Task: estimate the PBE result for In5GaP6 in P31m.
Answer: hole mass (harmonic mean over directions) 0.145 m_e, shear modulus (Hill average) 33.30 GPa, Young's modulus (Hill average) 84.66 GPa, highest zone-centre vibration of the computed cell 331.1 cm⁻¹, energy of mixing from GaP and InP in the P63mc structure 7.126 meV/atom and Poisson's ratio (Hill average) 0.271

Q: What does r2SCAN give for orthorhombic PdBi intermetallic in Cmcm?
A: The density is 12.19 g/cm³, the cohesive energy is 3.44 eV/atom and the states at Fermi level is 0.428 per eV per atom.
In experiments on PdBi (sobolevskite, P63/mmc), the density is 11.88 g/cm³ (X-ray density).

Q: What does PET-OMat-S (machine-learned potential) give for tetragonal In2GaAsSb2 in I-4m2?
A: The shear modulus (Hill average) is 22.08 GPa, the Young's modulus (Hill average) is 56.34 GPa, the elastic constant C11 is 76.05 GPa, the elastic constant C12 is 17.74 GPa, the elastic constant C13 is 32.16 GPa and the elastic constant C33 is 60.94 GPa.

Q: What does r2SCAN give for SrAl2Te4 in I422?
A: The electronic permittivity is 6.60.

Q: What does PBEsol give for cubic BAs in F-43m (+1.2% biaxial strain in the (111) plane)?
A: The lattice constant a is 4.808 Å, the density is 5.123 g/cm³, the mean distance to the nearest neighbour is 2.069 Å, the shortest distance from B to its first shell of neighbours is 2.069 Å, the longest distance from B to its first shell of neighbours is 2.086 Å and the strain normal to the (111) plane is -0.288 %.
Measurements on unstrained BAs (F-43m) find a = 4.78 Å (powder X-ray diffraction) and a density of 5.22 g/cm³.

Q: What does CHGNet 0.3.0+D3(BJ) (machine-learned potential) give for a sheet of Al2SeS in R3m (1 layer)?
A: The cleavage energy is 0.59 J/m².

Task: estimate the r2SCAN result for hexagonal zirconium tin hydride Zr5Sn3H in P63/mcm.
Answer: magnetic moment 0.09 μB per atom

Q: What does HSE06@PBE give for MgZnIn4O8 in F-43m (at 6 GPa)?
A: The calculated smallest direct gap is 3.202 eV.

Q: What does PBE give for SnF2 in P41212 (started as P41212) (remark: doubtful)?
A: The lattice constant c is 8.465 Å, the mean distance to the nearest neighbour is 2.136 Å and the shortest distance from Sn to another atom is 2.136 Å.

Q: What does r2SCAN give for Ca2Pb5Sb in P4/mmm?
A: The formation energy is -0.41 eV per atom.

Task: estimate the HSE06 result for trigonal calcium indium aluminum phosphide Ca2InAl3P4 in P3m1.
Answer: calculated least direct gap 2.11 eV

Task: estimate the r2SCAN result for monoclinic W2Te3O15 in C2/c.
Answer: formation energy -1.47 eV per atom

Task: estimate the r2SCAN result for rhombohedral Nb2CN in R-3m.
Answer: density 7.94 g/cm³, energy above competing phases 61 meV/atom, cohesive energy 7.25 eV/atom and states at Fermi level 0.29 per eV per atom

Q: What does PBEsol give for hexagonal GaN?
A: The lowest optical phonon at the zone centre (negative if imaginary) is 136.7 cm⁻¹, the mean electronic relative permittivity is 5.903 and the long-wavelength refractive index (mean over directions) is 2.430.
Measurements on GaN (P63mc) find an electronic permittivity of 5.35 (hexagonal, 298 K) and a refractive index of 2.6 (near the band-gap wavelength).

Task: estimate the PBEsol result for fluorite CaF2 (+3% equibiaxial strain in (001)).
Answer: lowest optical phonon at the zone centre (negative if imaginary) 221.6 cm⁻¹, mean lattice thermal conductivity at 300 K 5.207 W/(m K), lattice thermal conductivity across the c axis at 300 K 5.295 W/(m K), lattice thermal conductivity along the c axis at 300 K 5.032 W/(m K) and mean lattice thermal conductivity at 300 K with a single isotope of each element 5.220 W/(m K)
In experiments on unstrained CaF2 (Fm-3m), the thermal conductivity is 9.7 W/(m K). In experiments on unstrained CaF2 (fluorite, Fm-3m), the thermal conductivity is 10 W/(m K) (273 K).

Q: What does r2SCAN give for tetragonal lithium zinc chloride Li2ZnCl4 in I4/mmm?
A: The magnetic moment is 0.00 μB per atom.